We ran DFT-r2SCAN on SrNbSbO6 (P-31c) and found that its shear modulus is 44.1 GPa, its Young's modulus is 115 GPa, its Poisson ratio is 0.31, its density is 5.06 g/cm³, its hydrostatic bulk modulus is 86.1 GPa and its universal anisotropy index is 1.3.
When the hafnium–fluorine complex (Hf_In–F_i) in InGaZnO4 (#10) (compositionally ordered alloy) is calculated with DFT-HSE06 (remark: Hf_In–F_i(+2) can rearrange into a lower defect; Hf_In–F_i can rearrange into a lower defect), the net spin moment (charge +2) is 0 μB.
When Cs2MoC2O4S5 (#33) is calculated with r2SCAN shifted to the HSE06 gap, the refractive index at long wavelengths is 2.00, the electronic permittivity is 3.99, the refractive index at 589 nm is 2.12, the birefringence at long wavelengths is 0.077, the birefringence at 589 nm is 0.090 and the onset of direct absorption at 1 per μm is 2.48 eV.
When KCoPO4·H2O (#7) is calculated with r2SCAN+U and HSE06, the largest longitudinal e is 0.37 C/m², the largest longitudinal d is 4.9 pC/N, the largest shear d is 8.4 pC/N, the size of hydrostatic d is 4.8 pC/N, the largest longitudinal g is 80.7 mV m/N and the largest thickness coupling k2 is 2.6 %.
We ran r2SCAN+rVV10 with HSE06 band edges on a selenium antisite on the silicon site in GeSiSe3 (#12) (remark: further charges may be stable) and found that its zero phonon line (electron capture at charge -1) is 0.83 eV, its relaxation energy (electron capture at charge -1) is 0.36 eV, its mean phonon energy (electron capture at charge -1) is 30 meV, its lower bound on the Huang Rhys factor (electron capture at charge -1) is 11.7, its classical barrier to nonradiative capture (electron capture at charge -1) is 0.15 eV and its emission peak if radiative (electron capture at charge -1) is 0.47 eV.
We ran DFT-r2SCAN on NiCu2Au (#123) and found that its interband ε2 (3 eV) is 8.5 and its interband ε2 (5 eV) is 6.0.
When CsKNa2Mg4Bi4 (#107) is calculated with mBJ, the computed band gap is 1.14 eV.
We ran r2SCAN+rVV10 on LaIrBr (#164) and found that its interband ε2 (3 eV) is 14 and its interband ε2 (5 eV) is 6.1.
When GeS2 (#122) (at 4 GPa) is calculated with DFT-r2SCAN, the volume is 21.0 Å³ per atom. When GeS2 (I-42d) at ambient pressure is measured, the volume is 22.88 Å³/atom (diffraction).
When a titanium vacancy in 1T-TiS2 (#164) (under the most favorable growth conditions for the defect) is calculated with r2SCAN+rVV10 with HSE06 band edges, the formation energy with Fermi level in mid gap is 2.01 eV.
We ran r2SCAN with HSE06 band edges on a phosphorus antisite on the aluminum site in ordered Ga0.25Al0.75P (#215) (under the most favorable growth conditions for the defect) and found that its formation energy with Fermi level at valence band top (charge +2) is -0.76 eV, its formation energy with Fermi level at valence band top (charge +1) is 0.50 eV, its formation energy with Fermi level at valence band top (charge 0) is 2.09 eV, its formation energy with Fermi level at valence band top (charge -1) is 4.31 eV and its formation energy with Fermi level at valence band top (charge -2) is 6.97 eV.
When Mn4GeSiC2 (#187) is calculated with DFT-r2SCAN, the sunlight absorbed by an opaque piece is 45 %, the daylight through a 10 nm film is 20 %, the width of hyperbolic range is 0.00 eV and the mean interband ε2 from 800 to 2500 nm is 29.
When Ti8CuAg3 (#123) is calculated with DFT-r2SCAN, the permittivity at 633 nm (ε1) is -1.4 and the permittivity at 633 nm (ε2) is 29.
When ordered Ga0.5Al0.5P (#156) (under biaxial strain of +1% in the (0001) plane) is calculated with GFN1-xTB (tight binding), the volume is 22.3 Å³ per atom.
When BaPd3Al2 (#191) is calculated with DFT-r2SCAN, the nearest neighbours (Pd–Al) is 2.59 Å and the nearest neighbours (Ba–Al) is 3.37 Å.
When a cubic Cs2SnCl6 (110)/tetragonal CuInSe2 (110) stack is calculated with r2SCAN+rVV10 with HSE06 band edges, the valence offset (film less substrate) is -3.04 eV and the conduction offset (film less substrate) is 0.134 eV.
When HfPdCu (I4mm) (-1.5% biaxial strain in the (110) plane, other dimensions held) is calculated with WC, the density of states within about 0.2 eV of the Fermi level is 0.397 states/eV per atom and the mean Fermi velocity is 4.937 10⁵ m/s.
We ran r2SCAN+rVV10 on BaCaCdAs2 (Cmc21) and found that its energy above hull is 0.0 meV/atom, its cohesive energy is 3.57 eV/atom and its density is 5.22 g/cm³.
When Tc4Si7 (#116) is calculated with DFT-r2SCAN, the energy above hull is 13 meV/atom, the cohesive energy is 5.80 eV/atom and the density is 6.58 g/cm³. Measurements on TcSi1.750 (alloy, P-4c2) find a density of 6.605 g/cm³ (X-ray).
We ran r2SCAN with HSE06 band edges on an aluminum atom occupying a magnesium lattice site in MgO (remark: further charges may be stable) and found that its transition level above valence band (+1/0) is 6.49 eV and its transition level below conduction band (+1/0) is 0.05 eV.
We ran r2SCAN+rVV10 with HSE06 band edges on an indium vacancy in In3AsSe6 (#2) (2i site at (0.24, 0.68, 0.28)) (remark: further charges may be stable) and found that its transition level above valence band (+1/-1) is 0.32 eV, its transition level below conduction band (+1/-1) is 1.09 eV, its transition level above valence band (-1/-3) is 1.05 eV and its transition level below conduction band (-1/-3) is 0.36 eV.
When the (11-20) Ti3VAl2N2 surface (#156) (7.3 Å thin film) is calculated with DFT (LDA) (remark: doubtful: it includes the strain energy of another functional's geometry), the surface energy is 2.63 J/m².
When SrPdGa6 (P4/mmm) is calculated with DFT-r2SCAN, the shear modulus is 30.5 GPa, the Young's modulus is 80.3 GPa, the Poisson ratio is 0.31, the density is 6.56 g/cm³, the hydrostatic bulk modulus is 71.7 GPa and the universal anisotropy index is 0.15.
We ran DFT-r2SCAN on CaTi2IrO8 (#65) and found that its bulk over shear modulus is 4.04, its longitudinal sound speed is 6.79 km/s, its transverse sound speed is 2.93 km/s, its mean sound speed is 3.31 km/s, its Debye temperature is 438 K and its minimum lattice thermal conductivity is 1.4 W/(m K).